Computed values

linear response in PBEsol predicts that SrGa (Cmcm) has an electron-phonon coupling constant λ of 0.55.

linear response in PBEsol predicts that hcp TcH has an electron-phonon coupling constant λ of 0.38.

linear response in PBEsol predicts that Na2PtAg3 (R-3m) has an electron-phonon coupling constant λ of 0.16.

linear response in PBEsol gives Rh2BH (No. 194) an electron-phonon coupling constant λ of 0.41.

linear response in PBEsol predicts that AlBeRu2 (No. 225) has an electron-phonon coupling constant λ of 1.19.

linear response in r2SCAN predicts that NbGa3 (I4/mmm) has an electron-phonon coupling constant λ of 0.10.

linear response in PBEsol gives Hf2SnN MAX phase (P63/mmc) an electron-phonon coupling constant λ of 0.43.

linear response in PBEsol predicts that TaInS2 (No. 187) has an electron-phonon coupling constant λ of 0.45.

linear response in PBEsol predicts that LuScAl2 (Fm-3m) has an electron-phonon coupling constant λ of 0.23.

linear response in PBEsol predicts that ZnPtHf (No. 63) has an electron-phonon coupling constant λ of 0.57.

linear response in PBEsol predicts that RaBa (Pm-3m) has an electron-phonon coupling constant λ of 0.27.

linear response in r2SCAN gives Ir3Rh2Sr2B4 (No. 69) an electron-phonon coupling constant λ of 0.34.

linear response in PBEsol predicts that Pd2HgPb2Bi (Fmm2) has an electron-phonon coupling constant λ of 0.49.

linear response in PBEsol gives GaNi5As (No. 123) an electron-phonon coupling constant λ of 0.08.

linear response in PBEsol predicts that Pd2CaAs2 (No. 139) has an electron-phonon coupling constant λ of 0.57. Measurements on Pd2CaAs2 (I4/mmm) find an electron–phonon coupling constant of 0.474 (by McMillan's formula, inverted McMillan formula from Tc and the Debye temperature).

linear response in PBEsol gives L10 CdPt an electron-phonon coupling constant λ of 0.15.

linear response in PBEsol gives Sn2Sr (No. 166) an electron-phonon coupling constant λ of 0.13.

linear response in PBEsol gives Rh2CaGe2 (No. 139) an electron-phonon coupling constant λ of 0.21.

linear response in PBEsol gives RhBa2H4 (No. 139) an electron-phonon coupling constant λ of 0.24.

linear response in r2SCAN gives LuRu2Si2 (I4/mmm) an electron-phonon coupling constant λ of 0.32.

linear response in PBEsol predicts that CaTi2N3 (P-3m1) has an electron-phonon coupling constant λ of 0.65.

linear response in r2SCAN gives MoNb2Si2 (No. 127) an electron-phonon coupling constant λ of 0.54.

linear response in PBEsol predicts that half-Heusler RuHfSb has an electron-phonon coupling constant λ of 0.60.

linear response in r2SCAN predicts that Rh2Ca2H5 (No. 123) has an electron-phonon coupling constant λ of 0.17.

linear response in PBEsol gives ReHf2Li (No. 225) an electron-phonon coupling constant λ of 0.45.

linear response in PBEsol gives Ti3Sc2CN4 (No. 166) an electron-phonon coupling constant λ of 0.36.

linear response in PBEsol gives Pb3Cd2 (No. 139) an electron-phonon coupling constant λ of 1.42.

linear response in PBEsol gives WTa6Ti (No. 160) an electron-phonon coupling constant λ of 0.90.

linear response in PBEsol gives Pd3MgH (No. 221) an electron-phonon coupling constant λ of 0.58.

linear response in r2SCAN predicts that Rh3YB2 (No. 191) has an electron-phonon coupling constant λ of 0.75.

linear response in PBEsol gives Ac2PBr (R-3m) an electron-phonon coupling constant λ of 0.25.

linear response in PBEsol gives RaSr4 (I4/m) an electron-phonon coupling constant λ of 0.14.